DFT results

orthorhombic O7Pr3Ru (#38) by r2SCAN → formation energy -2.87 eV per atom
ScHfIr (Pnma) by r2SCAN → field gradient Vzz (Sc) -1.58 ×10²¹ V/m², field gradient's asymmetry (Sc) 0.15, quadrupole coupling size (Sc) 8.42 MHz, highest NQR line (Sc) 1.80 MHz, field gradient Vzz (Hf) 6.58 ×10²¹ V/m², field gradient's asymmetry (Hf) 0.77
orthorhombic indium monoselenide (#58) by PBEsol (remark: doubtful: it relaxed to a cell whose proportions differ from the given one's by over 8%) → mean lattice thermal conductivity at 300 K 2.494 W/(m K), mean lattice thermal conductivity at 300 K with a single isotope of each element 2.515 W/(m K) [experiment: InSe (R3m): thermal conductivity = 0.76 W/(m K) (along c, 295 K, time-domain thermoreflectance)]
orthorhombic LuPtSi (#62) by r2SCAN → reflectance (450 nm) 40 %, reflectance (550 nm) 45 %, reflectance (633 nm) 43 %, reflectance (650 nm) 43 %
hexagonal In3Ir2PtY3 (#189) by r2SCAN → absorption of a small sphere in water (400 to 700 nm) 16 μm²/μm³, absorption of a small sphere in water (700 to 1350 nm) 5.9 μm²/μm³
orthorhombic Ca3Ge3Zn2 (#63) by r2SCAN → interband ε2 (0.5 eV) 6.2, interband ε2 (0.75 eV) 10, interband ε2 (1 eV) 18, interband ε2 (1.25 eV) 15, interband ε2 (1.5 eV) 17, interband ε2 (2 eV) 27
triclinic CrF12Ta2 (#2) by r²SCAN+U+rVV10 → elastic constant (C11) 31.4 GPa, elastic constant (C12) 10.9 GPa, elastic constant (C13) 13.7 GPa, elastic constant (C22) 57.5 GPa, elastic constant (C23) 16.4 GPa, elastic constant (C33) 36.1 GPa
CaGeO3 (C2/c), holes by r²SCAN + SOC → Seebeck coefficient at 600 K (doping 1e+18 per cm³) 759 μV/K, Seebeck coefficient at 600 K (doping 1e+19 per cm³) 560 μV/K, Seebeck coefficient at 600 K (doping 1e+20 per cm³) 363 μV/K, Seebeck coefficient at 600 K (doping 1e+21 per cm³) 169 μV/K